Calculations on Mn$_6$Fe (I4/mmm, #139) with DFT-r2SCAN yield an incompressibility of 82 GPa.

Calculations on the Al$_x$Ga$_{1-x}$Sb (x = 0.1875)–Al$_x$Ga$_{1-x}$Sb (x = 0.6875) heterointerface, pseudomorphic on GaSb(001) with HSE06 + SOC yield a conduction band offset E$_c$(second layer) − E$_c$(first layer) of 0.314 eV, a valence band offset E$_v$(first layer) − E$_v$(second layer) of 0.222 eV, a calculated bandgap of the first layer of 0.800 eV and a calculated bandgap of the second layer of 1.335 eV.

With DFT-r2SCAN, we obtain for ScGeTe (P4/nmm, #129) an average DOS within approximately ±0.2 eV of the Fermi level of 0.428 states/eV per atom.

Calculations on MgZr$_2$Ni (P4mm, #99) with DFT-r2SCAN yield a calculated bandgap of 0.00 eV.

Calculations on n-type carriers in NH$_4$BPO$_4$F (P2$_1$3, #198) with r²SCAN + SOC yield a thermoelectric power (TEP) at 600 K with doping of 1e+18 per cubic centimetre of -509 uV/K, a thermoelectric power (TEP) at 600 K with doping of 1e+19 per cubic centimetre of -312 uV/K and a thermoelectric power (TEP) at 600 K with doping of 1e+20 per cubic centimetre of -136 uV/K.

With r²SCAN+rVV10, we obtain for Mg$_2$Cr$_2$S$_5$ (C2/m, #12) a largest local moment of 2.78 Bohr magnetons, a net magnetization of 0.00 T and an energy gain of the FM state over the most stable alternative spin configuration of -6.3 meV per magnetic atom.

Calculations on SrGaN (P4/nmm, #129) (-2% uniaxial strain along [100]) with DFT-HSE06 yield a mean atomic volume of 18.5 A^3/atom.

With DFT-PBEsol, we obtain for Sc2GeS (P63/mmc) an average DOS within approximately ±0.2 eV of the Fermi level of 0.460 states/eV per atom, a G$_{VRH}$ of 36.04 GPa, an E$_{Hill}$ of 95.11 GPa, an elastic stiffness constant C$_{11}$ of 104.9 GPa, an elastic stiffness constant C$_{12}$ of 71.42 GPa and an elastic stiffness constant C$_{13}$ of 70.88 GPa.

With r²SCAN, without spin-orbit coupling, averaged at 300 K, over all directions, we obtain for BaPr$_2$Lu$_2$O$_7$ (P2$_1$, #4) an average effective mass of holes of 2.48 mₑ.

With DD-RSH-CAM, we obtain for Na$_2$PbSe$_2$O$_8$ (R-3m, #166) a calculated bandgap of 6.91 eV.

When NaNiO2 (C2/m) is measured, the bulk modulus is 119.6 GPa (monoclinic Jahn-Teller distorted layered, 290 K, high-pressure neutron powder diffraction). Calculations on O'3-NaNiO2 (C2/m) with r²SCAN+rVV10 yield an incompressibility of 137 GPa.

Calculations on NaPuO$_4$ (P2$_1$/c, #14) with r²SCAN shifted to the HSE06 gap yield a refractive index in the long-wavelength limit of 2.09, a high-frequency dielectric constant ε$_∞$ of 4.38, a RI at 589 nm of 2.20, a long-wavelength birefringence of 0.151, a birefringence at a wavelength of 589 nm of 0.180 and an Abbe value of 13.